Compound, Space group, Functional, Result, experimental value
S2 Si1, P21/c, rVV10, mean atomic volume 24.4 Å3/atom, S2 Si1 (I-42d): volume = 21.34 Å³/atom (diffraction)
Mo1 Rh4 Zn3, P4/mmm, DFT-r2SCAN, reflectivity (450 nm) 64 %; reflectivity (550 nm) 61 %; reflectivity (633 nm) 58 %; reflectivity (650 nm) 58 %, -